First-principles data

| crystal | symmetry | system | functional | result | experiment |
|---|---|---|---|---|---|
| manganese monochloride (MnCl) | R$\bar{3}$m | transition: Néel | PBE force theorem | θ$_{CW}$ (magnetic force theorem) -386 K; magnon bandwidth from the magnetic force theorem 77 meV; magnon velocity from the magnetic force theorem 22.7 km s⁻¹ | - |
| HfMnP (hafnium manganese phosphide) | Pnma | transition: Curie | PBE force theorem | θ$_{CW}$ (magnetic force theorem) 860 K; magnon bandwidth from the magnetic force theorem 318 meV; spin-wave stiffness D from the magnetic force theorem 579 meV Å² | - |
| tetragonal Sr2CrRuO6 | I4/m | transition: Curie | PBE force theorem | θ$_{CW}$ (magnetic force theorem) -640 K | - |
| Ti$_{2}$Fe$_{2}$GeAs | Pmc2$_{1}$ | transition: Néel | PBE force theorem | θ$_{CW}$ (magnetic force theorem) 536 K; magnon bandwidth from the magnetic force theorem 300 meV; magnon velocity from the magnetic force theorem 22.7 km s⁻¹ | - |
| BaFe$_{2}$O$_{2}$S$_{2}$ | Pmna | transition: Néel | PBE force theorem | θ$_{CW}$ (magnetic force theorem) -2015 K; magnon bandwidth from the magnetic force theorem 353 meV; magnon velocity from the magnetic force theorem 121.1 km s⁻¹ | - |
| Cs$_{4}$CaCr$_{3}$I$_{12}$ (cesium calcium chromium iodide) | Im$\bar{3}$ | transition: Curie | PBE force theorem | θ$_{CW}$ (magnetic force theorem) 405 K; magnon bandwidth from the magnetic force theorem 103 meV; spin-wave stiffness D from the magnetic force theorem 305 meV Å² | - |
| C14 Laves phase TiFe$_{2}$ | P6$_{3}$/mmc | transition: Curie | PBE force theorem | θ$_{CW}$ (magnetic force theorem) 1192 K; magnon bandwidth from the magnetic force theorem 572 meV; spin-wave stiffness D from the magnetic force theorem 476 meV Å² | - |
| MnCrS$_{2}$Cl | Pnma | transition: Curie | PBE force theorem | θ$_{CW}$ (magnetic force theorem) -398 K | - |
| cobalt(III) fluoride (CoF$_{3}$) | C2/c | transition: Néel | PBE force theorem | θ$_{CW}$ (magnetic force theorem) 35 K; magnon bandwidth from the magnetic force theorem 54 meV; magnon velocity from the magnetic force theorem 14.9 km s⁻¹ | - |
| hexagonal MnFeP | P$\bar{6}$2m | transition: Curie | PBE force theorem | θ$_{CW}$ (magnetic force theorem) 1092 K; magnon bandwidth from the magnetic force theorem 506 meV; spin-wave stiffness D from the magnetic force theorem 336 meV Å² | - |
| MgMnGe (magnesium manganese germanide) | P4/nmm | transition: Néel | PBE force theorem | θ$_{CW}$ (magnetic force theorem) 918 K | - |
| Zr$_{2}$FeAl$_{3}$ intermetallic | Pmna | transition: Néel | PBE force theorem | θ$_{CW}$ (magnetic force theorem) -172 K; magnon bandwidth from the magnetic force theorem 118 meV; magnon velocity from the magnetic force theorem 32.3 km s⁻¹ | - |
| ScMnCo intermetallic | Imma | transition: Curie | PBE force theorem | θ$_{CW}$ (magnetic force theorem) 585 K; magnon bandwidth from the magnetic force theorem 581 meV; spin-wave stiffness D from the magnetic force theorem 369 meV Å² | - |
| pyrophanite (manganese(II) titanate) | R$\bar{3}$ | transition: Néel | PBE force theorem | θ$_{CW}$ (magnetic force theorem) -396 K; magnon bandwidth from the magnetic force theorem 24 meV; magnon velocity from the magnetic force theorem 9.5 km s⁻¹ | Curie-Weiss temperature -220 K (ilmenite, dc susceptibility), highest magnon energy 10.7 meV (at 2 K, by inelastic neutron scattering) |
| Mn2Co3NiGe2 | P-4m2 | transition: Curie | PBE force theorem | θ$_{CW}$ (magnetic force theorem) 879 K; magnon bandwidth from the magnetic force theorem 542 meV; spin-wave stiffness D from the magnetic force theorem 475 meV Å² | - |
| BaFe$_{2}$Te$_{4}$ (barium iron telluride) | I4/m | transition: Néel | PBE force theorem | θ$_{CW}$ (magnetic force theorem) -1486 K; magnon bandwidth from the magnetic force theorem 217 meV; magnon velocity from the magnetic force theorem 96.2 km s⁻¹ | - |
| Mn$_{2}$PI | P$\bar{3}$m1 | transition: Néel | PBE force theorem | θ$_{CW}$ (magnetic force theorem) -2128 K; magnon bandwidth from the magnetic force theorem 157 meV; magnon velocity from the magnetic force theorem 19.5 km s⁻¹ | - |
| PbFeF$_{7}$ (lead iron fluoride) | C2/m | transition: Néel | PBE force theorem | θ$_{CW}$ (magnetic force theorem) -455 K; magnon bandwidth from the magnetic force theorem 38 meV; magnon velocity from the magnetic force theorem 22.2 km s⁻¹ | - |
| nickel(II) oxide (NiO) | Fm$\bar{3}$m | transition: Néel | PBE force theorem | θ$_{CW}$ (magnetic force theorem) -648 K; magnon bandwidth from the magnetic force theorem 317 meV; magnon velocity from the magnetic force theorem 115.7 km s⁻¹ | Curie-Weiss temperature -1310 K, highest magnon energy 117 meV (roughly, at 78 K, by inelastic neutron scattering, on a crystal with four domains) |
| CsCr$_{3}$S$_{3}$ (cesium chromium sulfide) | P6$_{3}$/m | transition: Néel | PBE force theorem | θ$_{CW}$ (magnetic force theorem) -1372 K; magnon bandwidth from the magnetic force theorem 186 meV; magnon velocity from the magnetic force theorem 60.2 km s⁻¹ | - |
| rhombohedral Y$_{2}$Co$_{17}$ | - | transition: Curie | PBE force theorem | θ$_{CW}$ (magnetic force theorem) 1527 K; magnon bandwidth from the magnetic force theorem 691 meV; spin-wave stiffness D from the magnetic force theorem 762 meV Å² | - |